formula, symmetry, system, theory, theoretical direct band gap [eV], expt.
Li4Zr2Se3S3, "Cm, no. 8", -, GGA-PBEsol, 0.968, -
baddeleyite-type TiO2, -, under +1.5% shear between [100] and [010], HSE, 3.929, "unstrained TiO2 (anatase, I41/amd): smallest direct gap = 3.98 eV (experiment quoted from earlier work)"